ordered MgTe0.5Se0.5 (Cm, #8), Li incorporated on the Mg sublattice, 2a site at (0.75, 0, 0.21)
functional: r2SCAN+rVV10 with HSE06 band edges
remark: further charges may be stable
unpaired electrons (charge 0): 1
unpaired electrons (charge -1): 0.00

Mg2Sc2Cu4B (I4/mmm, #139)
functional: DFT (r2SCAN)
formation energy: -0.04 eV/atom

NaTl2MoF6 (Fm-3m)
functional: r2SCAN+U
volume: 16.0 Å³/atom
measured: volume 16.17 Å³/atom (diffraction)

Ag23Au(PO4)8 (I-4, #82)
functional: r2SCANh
magnetic moment: 0.00 μB/atom

α-neodymium(III) sulfide
functional: DFT (r2SCAN)
remark: 4f levels left out
energy above hull: 0.0 meV/atom
density: 5.35 g/cm³
measured: density 5.5 g/cm³ (orthorhombic)

(NH4)4(H6TeO6)2(P4O12)·2H2O (P-1, #2)
functional: r2SCAN+rVV10
calculated least direct gap: 4.90 eV
calculated band gap with spin-orbit coupling: 4.91 eV

HgZn4SSe4 (R3m, #160)
functional: GAM
volume: 25.4 Å³/atom

Ru2O5 (C2/m, #12)
functional: DFT (r2SCAN)
shear modulus: 57.3 GPa
Young's modulus: 149 GPa
Poisson ratio: 0.30
density: 5.38 g/cm³
hydrostatic bulk modulus: 93.3 GPa
universal anisotropy index: 3.1

Sr5Cr5O14 (R-3m)
functional: r2SCAN+U
plasma frequency: 0.64 eV
rms Fermi velocity: 0.67 ×10⁵ m/s
resistivity times mean free path: 89.3 ×10⁻¹⁶ Ω m²
lowest plasma frequency: 0.44 eV
highest plasma frequency: 0.72 eV
resistivity times mean free path along best axis: 72.9 ×10⁻¹⁶ Ω m²

amorphous Ge89Ti11 oxide
functional: r2SCAN+rVV10
remark: a learned potential made the glass; this method failed its lab check; its conductivities tend to be low
Allen-Feldman thermal conductivity (600 K): 0.660 W/(m K)

C13H13FO4 (P21)
functional: r2SCAN+rVV10
mean Bader charge (C): 0.32 e
mean Bader charge (H): 0.07 e
mean Bader charge (O): -1.09 e
mean Bader charge (F): -0.67 e

CuIn (P6/mmm, #191), (10-10)-oriented surface, terminated by a half-occupied layer of CuIn over In
functional: DFT (r2SCAN)
work function: 4.35 eV

Sr2Pd3Ga (P63/mmc, #194)
functional: DFT (r2SCAN)
volume: 20.5 Å³/atom

MgPSe2S (C2/m, #12)
functional: r2SCAN+rVV10 shifted to the HSE06 gap
onset of direct absorption at 1 per μm: 3.62 eV
calculated onset above band gap: 0.48 eV
onset of direct absorption at 10 per μm: 4.04 eV
direct absorption at 589 nm: 0.00 per μm
efficiency of an ideal solar cell 0.5 μm thick by direct absorption: 1.2 %

Rb2Ni2NpS4 (C2/m, #12)
functional: DFT (r2SCAN)
nearest neighbours (Ni–S): 2.31 Å
nearest neighbours (Np–S): 2.73 Å
nearest neighbours (Rb–S): 3.32 Å

InP (indium phosphide), Mg-Zn pair (Mg(In)–Zn(In))
functional: hybrid DFT (HSE06)
binding energy (positive if they attract) (Fermi level at the valence band's top): 0.04 eV
binding energy (positive if they attract) (Fermi level at mid-gap): -0.30 eV
binding energy (positive if they attract) (Fermi level at the conduction band's bottom): -0.30 eV
binding energy (positive if they attract) (between neutral defects): 0.04 eV

Cs2SrV3F12 (C2/m, #12)
functional: r2SCAN+U shifted to the HSE06 gap
refractive index at 589 nm (at 52° from c): 1.03
refractive index at 589 nm (along b): 1.37
refractive index at 589 nm (at 16° from a): 1.55

ZrNb3Al2C2 (P3m1, #156)
functional: r2SCAN+rVV10
volume: 15.1 Å³/atom

Y4Ni2Ge4Bi (C2/m, #12)
functional: DFT (r2SCAN)
resistivity times mean free path along worst axis: 34.6 ×10⁻¹⁶ Ω m²

tetragonal Fe2B (I4/mcm)
functional: LAK
magnetic moment: 1.69 μB/atom
measured: saturation moment per atom 1.27 μB (0 K, absolute saturation)

Li2CaCrO4 (I-42m, #121)
functional: r2SCAN+U shifted to the HSE06 gap
onset of direct absorption at 1 per μm: 4.16 eV
calculated onset above band gap: 0.04 eV
onset of direct absorption at 10 per μm: 4.24 eV
direct absorption at 589 nm: 0.00 per μm
efficiency of an ideal solar cell 0.5 μm thick by direct absorption: 0.0 %

CsS2AtO8 (C2/m, #12)
functional: DFT (r2SCAN)
electron effective mass: 0.95 m_e

Ag2SiTe3 (C2/c, #15)
functional: DFT (PBEsol)
volume: 31.1 Å³/atom

WNi2Ru (P4/mmm, #123)
functional: DFT (r2SCAN)
field gradient Vzz (Ru): -3.78 ×10²¹ V/m²
field gradient's asymmetry (Ru): 0.00
quadrupole coupling size (Ru): 42.0 MHz
highest NQR line (Ru): 12.6 MHz

MgZr2Ir3 (P4/mmm, #123), (110)-oriented surface, d_slab = 9.3 Å
functional: DFT (r2SCAN)
surface energy: 1.58 J/m2

GaAl4As2Sb3 (I-4m2, #119)
functional: PET-OMat-S+D3(BJ) (machine-learned potential)
lowest optical phonon at the zone centre (negative if imaginary): 50.85 cm⁻¹

HfPtSi (Pnma, #62), neutral Si monovacancy, μ_Si at the Si-rich limit
functional: DFT (r2SCAN)
formation energy: 2.68 eV

CrB-type ZrAl (Cmcm, #63), Hf incorporated on the Zr sublattice, 1 in every 12 substituted
functional: SG4
density of states within about 0.4 eV of the Fermi level: 0.793 states/eV per atom

La2MgO2Se2 (P-4m2, #115), 300 K
functional: DFT (r2SCAN)
median free path (heat carriers): 20 nm
median speed (heat carriers): 2.2 km/s
median lifetime (heat carriers): 9.9 ps

Sr3CaIrO6 (R-3c)
functional: DFT (r2SCAN)
magnetic moment: 0.09 μB/atom

K2PdO3 (C2/m, #12)
functional: DFT (PBEsol)
remark: doubtful
mean electronic relative permittivity: 6.948
long-wavelength refractive index (mean over directions): 2.636

ScTiH4 (P4/mmm), (101) surface
functional: r2SCAN+rVV10
work function: 3.36 eV